Simulation summary

α-GaHO₂ in Pnma | r2SCAN shifted to the HSE06 gap | a-axis refractive index at 589 nm: 1.82 | index of refraction for b-polarized light (589 nm): 1.82 | refractive index along the c axis at 589 nm: 1.83; vs experimental value: refractive index 1.84 (orthorhombic, single value), refractive index 1.827 (at 589 nm)
rhombohedral FHNa₂ in R3̄m | r2SCAN shifted to the HSE06 gap | index of refraction at 589 nm for light polarized perpendicular to the c-axis: 1.52 | refractive index along the c axis at 589 nm: 1.48
tetragonal Ba₃O₇Os in P4/mbm | r2SCAN shifted to the HSE06 gap | index of refraction at 589 nm for light polarized perpendicular to the c-axis: 2.56 | refractive index along the c axis at 589 nm: 2.70
triclinic C₁₈H₁₂CuIN₆S₂ in P1̄ | r2SCAN+rVV10 shifted to the HSE06 gap | 589 nm refractive index for polarization 46° off the c-axis: 1.83 | refractive index at 589 nm in a direction 9° from the a axis: 1.93 | real part of the refractive index at 589 nm with the electric field 35° off the b axis: 2.24
rhombohedral C₂MgNa₂O₆ in R3̄ | r2SCAN shifted to the HSE06 gap | index of refraction at 589 nm for light polarized perpendicular to the c-axis: 1.63 | refractive index along the c axis at 589 nm: 1.46; vs experimental value: refractive index 1.605 (at 589 nm, in the basal plane), refractive index 1.4502 (eitelite, at 589 nm, along c)
hexagonal AlCrH₆K in P6̄m2 | r2SCAN shifted to the HSE06 gap | index of refraction at 589 nm for light polarized perpendicular to the c-axis: 2.11 | refractive index along the c axis at 589 nm: 1.90
Rb2CuCo3F12 in P-1 | r2SCAN+U shifted to the HSE06 gap | 589 nm refractive index for polarization 59° off the c-axis: 0.65 | 589 nm refractive index for polarization 58° off the c-axis: 1.33 | real part of the refractive index at 589 nm with the electric field 43° off the b axis: 1.63
orthorhombic FOSc in Pmmn | r2SCAN+rVV10 shifted to the HSE06 gap | a-axis refractive index at 589 nm: 1.84 | index of refraction for b-polarized light (589 nm): 1.92 | refractive index along the c axis at 589 nm: 1.76
triclinic F₁₂Na₆Rh in P1̄ | r2SCAN shifted to the HSE06 gap | refractive index at 589 nm in a direction 40° from the a axis: 0.84 | real part of the refractive index at 589 nm with the electric field 47° off the b axis: 1.33 | 589 nm refractive index for polarization 48° off the c-axis: 1.36
trigonal LaO₈P₂Y in P3̄m1 | r2SCAN shifted to the HSE06 gap | index of refraction at 589 nm for light polarized perpendicular to the c-axis: 1.68 | refractive index along the c axis at 589 nm: 1.73
monoclinic Br₄Cl₂Cs₂Re in C2/m | r2SCAN+rVV10 shifted to the HSE06 gap | refractive index at 589 nm in a direction 34° from the a axis: 1.96 | 589 nm refractive index for polarization 34° off the c-axis: 2.04 | real part of the refractive index at 589 nm with the electric field 8° off the b axis: 2.07
rhombohedral Te₂W in R3m | r2SCAN+rVV10 shifted to the HSE06 gap | index of refraction at 589 nm for light polarized perpendicular to the c-axis: 4.75 | refractive index along the c axis at 589 nm: 3.73
orthorhombic PPbRbS₄ in P2₁2₁2₁ | r2SCAN shifted to the HSE06 gap + spin-orbit coupling | a-axis refractive index at 589 nm: 2.56 | index of refraction for b-polarized light (589 nm): 2.49 | refractive index along the c axis at 589 nm: 2.41
trigonal CsFeMo₂O₈ in P3̄ | r2SCAN+U shifted to the HSE06 gap | index of refraction at 589 nm for light polarized perpendicular to the c-axis: 1.94 | refractive index along the c axis at 589 nm: 1.95
Rb2PbCoO4 in I-4 | r2SCAN+U shifted to the HSE06 gap | index of refraction at 589 nm for light polarized perpendicular to the c-axis: 2.57 | refractive index along the c axis at 589 nm: 2.15
triclinic As₂MoO₈Tl in P1̄ | r2SCAN+U shifted to the HSE06 gap | refractive index at 589 nm in a direction 38° from the a axis: 2.03 | real part of the refractive index at 589 nm with the electric field 40° off the b axis: 2.13 | real part of the refractive index at 589 nm with the electric field 52° off the b axis: 2.25
Mg3FeSi2O8 in P21/c | r2SCAN+U shifted to the HSE06 gap | index of refraction for b-polarized light (589 nm): 1.69 | 589 nm refractive index for polarization 15° off the c-axis: 1.71 | refractive index at 589 nm in a direction 23° from the a axis: 1.72
monoclinic C₂O₆RbSm in C2/c | r2SCAN shifted to the HSE06 gap | 589 nm refractive index for polarization 21° off the c-axis: 1.58 | index of refraction for b-polarized light (589 nm): 1.69 | refractive index at 589 nm in a direction 43° from the a axis: 1.70
triclinic C₁₂H₁₆N₂O₅S in P1̄ | r2SCAN+rVV10 shifted to the HSE06 gap | refractive index at 589 nm in a direction 41° from the a axis: 1.53 | refractive index at 589 nm in a direction 49° from the a axis: 1.76 | 589 nm refractive index for polarization 21° off the c-axis: 1.84
triclinic C₁₅H₁₂Br₂N₂ in P1̄ | r2SCAN+rVV10 shifted to the HSE06 gap | real part of the refractive index at 589 nm with the electric field 43° off the b axis: 1.81 | 589 nm refractive index for polarization 11° off the c-axis: 1.85 | refractive index at 589 nm in a direction 43° from the a axis: 1.91
C7H6ClN3 in P21/c | r2SCAN+rVV10 shifted to the HSE06 gap | a-axis refractive index at 589 nm: 1.64 | RI (λ = 589 nm, ⊥ ab plane): 2.00 | index of refraction for b-polarized light (589 nm): 2.02
orthorhombic Bi₂K₄Zn in C222₁ | r2SCAN shifted to the HSE06 gap + spin-orbit coupling | a-axis refractive index at 589 nm: 3.11 | index of refraction for b-polarized light (589 nm): 2.88 | refractive index along the c axis at 589 nm: 3.90
tetragonal BaBiHK₂ in P4/mmm | r2SCAN+rVV10 shifted to the HSE06 gap | index of refraction at 589 nm for light polarized perpendicular to the c-axis: 3.30 | refractive index along the c axis at 589 nm: 2.92
Ca4MgSi2N6 in Fddd | r2SCAN shifted to the HSE06 gap | a-axis refractive index at 589 nm: 2.18 | index of refraction for b-polarized light (589 nm): 2.20 | refractive index along the c axis at 589 nm: 2.21
triclinic C₁₀H₁₈N₄O₆ in P1̄ | r2SCAN+rVV10 shifted to the HSE06 gap | 589 nm refractive index for polarization 44° off the c-axis: 1.49 | real part of the refractive index at 589 nm with the electric field 54° off the b axis: 1.67 | real part of the refractive index at 589 nm with the electric field 45° off the b axis: 1.67
C16H28N2O5S in P1 | r2SCAN+rVV10 shifted to the HSE06 gap | refractive index at 589 nm in a direction 44° from the a axis: 1.59 | 589 nm refractive index for polarization 29° off the c-axis: 1.61 | refractive index at 589 nm in a direction 56° from the a axis: 1.64
monoclinic As₄Ca₃Ge₂ in P2₁/c | r2SCAN shifted to the HSE06 gap | refractive index at 589 nm in a direction 17° from the a axis: 3.87 | index of refraction for b-polarized light (589 nm): 3.92 | 589 nm refractive index for polarization 39° off the c-axis: 4.44
monoclinic Ag₃S₆ScY₂ in C2/m | r2SCAN shifted to the HSE06 gap | index of refraction for b-polarized light (589 nm): 2.57 | 589 nm refractive index for polarization 16° off the c-axis: 2.60 | refractive index at 589 nm in a direction 31° from the a axis: 2.75
monoclinic C₇H₃ClN₄ in P2₁/c | r2SCAN+rVV10 shifted to the HSE06 gap | index of refraction for b-polarized light (589 nm): 1.81 | refractive index at 589 nm in a direction 3° from the a axis: 1.91 | n (λ = 589 nm, E nearly ⊥ ab): 2.54
PbGe2Si5 in Pmm2, at 8 GPa | r2SCAN+rVV10 (remark: doubtful) | 589 nm refractive index: 4.490 | imaginary refractive index (589 nm): 0.354
monoclinic Ca₂Li₃PaSe₆ in C2/m | r2SCAN shifted to the HSE06 gap | RI (λ = 589 nm, ⊥ ab plane): 2.50 | index of refraction for b-polarized light (589 nm): 2.53 | a-axis refractive index at 589 nm: 2.53
orthorhombic Cl₄NbOTl in Pbca | r2SCAN+rVV10 shifted to the HSE06 gap | a-axis refractive index at 589 nm: 2.07 | index of refraction for b-polarized light (589 nm): 2.33 | refractive index along the c axis at 589 nm: 2.23